compound & symmetry & case & method & remark & result & measured \\
\hline
AgMnSe2 & I-42d & - & LDA & not the ground state & density of electronic states g(E) within roughly 0.2 eV on either side of the Fermi level 0.669 states/eV per atom; highest spin magnetic moment among all atomic sites 2.840 μB & - \\
Au$_2$ZnSiSe$_4$ & Pmn2$_1$, orthorhombic & -3% uniaxial strain along [001], other dimensions held & mTASK & - & calculated energy gap 1.98 eV & - \\
D019 MoIr$_3$ & - & +0.75% biaxial strain in the (0001) plane & PBEsol & - & average volume per atom 14.4 Å³ per atom & unstrained MoIr3 (P63/mmc): volume = 14.29 Å³/atom (diffraction) \\
hexagonal Mg$_2$Ni & P6$_2$22, hexagonal & - & r2SCAN & - & a-axis length 5.146 angstrom; cell length c 13.06 angstrom; calculated density 3.569 g/cm³; mean NN distance 2.618 angstrom; minimum nearest-neighbour distance for Ni 2.573 angstrom & a = 5.19, c = 13.21 Å (Mg2Ni type), density = 3.43 g/cm³ (hexagonal, calculated from unit cell) \\
La$_5$MgIn$_6$ & Immm, orthorhombic & - & r2SCAN & - & reflectance dip wavelength 700 nm; R at the reflectance dip 60 % & - \\
SrSnV2O8 & C2/c & at 600 K & r2SCAN & - & lattice thermal conductivity (κ$_l$) along [100] 1.1 W/(m·K); lattice contribution to the b-axis thermal conductivity 1.5 W/(m·K); LTC along the c-axis 1.1 W/(m·K) & - \\
RbKMoS4 & P21/m & - & r2SCAN+rVV10 & - & mean net atomic charge of Rb from Bader analysis 0.85 e; mean net atomic charge of K from Bader analysis 0.83 e; mean net atomic charge of Mo from Bader analysis 1.62 e; mean net atomic charge of S from Bader analysis -0.82 e & - \\
Ga$_4$Al$_3$P$_3$Sb$_4$ & R3m, rhombohedral & +4.5% shear strain between [0001] and [1-100] & SevenNet-l3i5 (machine-learned potential) & without LO-TO splitting & maximum zone-center phonon frequency (no LO-TO splitting) 390 cm⁻¹ & - \\
Ag$_2$CdSiSe$_2$S$_2$ & C2, monoclinic & H interstitial & HSE06 & - & ε(+/-) − E$_v$ 1.35 eV; E$_c$ − ε(+/-) 0.37 eV & - \\
SbNbO$_4$ & C2/c, monoclinic & - & HSE06 & - & optical absorption threshold at 10 per micron 3.366 eV; R(589 nm) 19.16 %; refractive index at a wavelength of 589 nm 2.557; k at 589 nm 0.000; refractive index at a wavelength of 193 nm 2.425; k at 193 nm 1.332 & SbNbO4 (stibiocolumbite, Pna21): refractive index = 2.46 (at 589 nm, greatest principal value) \\
ZnPo & F$\bar{4}$3m, cubic & neutral vacancy on the Po sublattice, 32-atom cell, Po-rich & BEEF-vdW & doubtful: it includes the strain energy of another functional's geometry & defect formation energy 2.76 eV & - \\
YRhBi & Pnma, orthorhombic & - & r2SCAN & - & ρ × λ (worst axis) 28.4 ×10⁻¹⁶ Ω m² & - \\
Sr3Au2Al4 & C2/m & - & r2SCAN & - & shear modulus G 22.5 GPa; Young's modulus 58.5 GPa; Poisson coefficient 0.30; calculated density 5.40 g/cm³; K 49.1 GPa; Ranganathan–Ostoja-Starzewski anisotropy index 0.52 & - \\
stage-1 EuC$_6$ & - & - & PBEsol & - & intrinsic resistivity at 300 K 37.0 μΩ-cm & resistivity = 50 μΩ cm (stage-1 graphite intercalation compound, in the basal plane, 298 K) \\
BiInSb$_2$S$_6$ & Imm2, orthorhombic & - & PET-OMAD-S (machine-learned potential) & - & average volume per atom 22.6 Å³ per atom & - \\
MgZn2Al3 & Immm & - & r2SCAN & - & elastic tensor component C$_{44}$ 25.8 GPa; elastic tensor component C$_{55}$ 22.2 GPa; elastic tensor component C$_{66}$ 20.9 GPa & - \\
KPu$_2$F$_6$ & I4/mmm, tetragonal & - & r2SCAN+U & - & n(K 3p) per atom summed over filled states 6.0; potassium 3p band centre (filled states only, Fermi level at zero) -15.22 eV; n(Pu 6d) per atom summed over filled states 0.8; plutonium 6d band centre (filled states only, Fermi level at zero) -8.21 eV; n(Pu 5f) per atom summed over filled states 5.6; plutonium 5f band centre (filled states only, Fermi level at zero) -1.43 eV & - \\
Zn$_2$GaO$_2$N & Cmc2$_1$, orthorhombic & - & a calculation of effective masses (r2SCAN on HSE06's structure, without spin-orbit coupling) & - & DOS effective mass of electrons m$_{de}$ 0.19 m_0; hole DOS mass 2.70 m_0; ⟨m$_h$*⟩ 1.91 m_0; smallest vertical gap to the next band up among states near the conduction band edge 3.79 eV; lightest principal electron mass 0.19 m_0; largest principal value of the conduction-band effective mass tensor 0.20 m_0 & - \\
Ni$_8$Al$_2$Si & C2/m, monoclinic & - & r2SCAN & - & average volume per atom 10.9 Å³ per atom & - \\
Ru2NbIn & Fm-3m & - & r2SCAN & - & average volume per atom 15.9 Å³ per atom & - \\
ordered Ga$_{0.25}$Al$_{0.75}$P$_{0.5}$Sb$_{0.5}$ & Cm, monoclinic & +3% biaxial strain in the (001) plane & r2SCAN & - & average volume per atom 25.5 Å³ per atom & - \\
FeP2O7 & P21 & - & r2SCAN+U & - & shear modulus G 30.3 GPa; Young's modulus 77.6 GPa; Poisson coefficient 0.28; calculated density 2.81 g/cm³; K 55.9 GPa; Ranganathan–Ostoja-Starzewski anisotropy index 1.4 & - \\
Zr5TiSn2 & I4/mmm & +3% shear strain between [001] and [110] & r2SCAN & without LO-TO splitting & maximum zone-center phonon frequency (no LO-TO splitting) 207 cm⁻¹ & - \\
amorphous Zn66Si25W9 oxide & - & - & r2SCAN with HSE06's shift & a learned potential made the glass & refractive index (633 nm) 1.795 & - \\
Sr$_2$ZnF$_6$ & P2$_1$/c, monoclinic & - & r2SCAN & - & elastic tensor component C$_{11}$ 43.0 GPa; elastic tensor component C$_{12}$ 37.9 GPa; elastic tensor component C$_{13}$ 26.7 GPa; elastic tensor component C$_{22}$ 96.8 GPa; elastic tensor component C$_{23}$ 47.6 GPa; elastic tensor component C$_{33}$ 81.1 GPa & - \\
Pb$_2$InAlS$_5$ & Cmc2$_1$, orthorhombic & - & r2SCAN & - & n(Al 3p) per atom summed over filled states 1.6; n(S 3p) per atom summed over filled states 4.7; mean energy of the filled sulfur 3p states measured from the valence band edge -2.34 eV & - \\
BaGa$_2$Se$_3$S & Ama2, orthorhombic & - & r2SCAN & - & bulk modulus 31 GPa & - \\
CaP$_3$ & P$\bar{1}$, triclinic & - & HSE06 + spin-orbit coupling & - & ratio of electrical conductivity to relaxation time at room temperature without doping 0.0018 ×10¹⁸ per Ω m s; ratio of electrical conductivity to relaxation time at 600 K without doping 0.12 ×10¹⁸ per Ω m s; ratio of electrical conductivity to relaxation time at 900 K without doping 0.64 ×10¹⁸ per Ω m s & - \\
Tl$_4$Y$_3$NpTe$_8$ & R$\bar{3}$m, rhombohedral & - & r2SCAN+rVV10 & - & mean energy of the filled neptunium 5f states measured from the valence band edge -0.95 eV; n(Te 5s) per atom summed over filled states 1.7; mean energy of the filled tellurium 5s states measured from the valence band edge -11.09 eV; n(Te 5p) per atom summed over filled states 4.5; mean energy of the filled tellurium 5p states measured from the valence band edge -2.59 eV & - \\
CrGeNbO$_6$ & P4$_2$nm, tetragonal & - & r2SCAN+U & - & bulk-to-shear modulus ratio 1.98; longitudinal wave velocity 8.36 km/s; transverse wave speed c$_T$ 4.60 km/s; average sound velocity 5.12 km/s; T$_D$ 700 K; κ$_L$,min 2.1 W/(m·K) & - \\
ScHfB$_4$ & P6/mmm, hexagonal & - & r2SCAN & - & intrinsic resistivity at 300 K 7.4 μΩ-cm & - \\
Sr$_6$Sn$_2$ON & Fm$\bar{3}$m, cubic & - & r2SCAN & - & shear modulus G 31 GPa; Young's modulus 77 GPa & - \\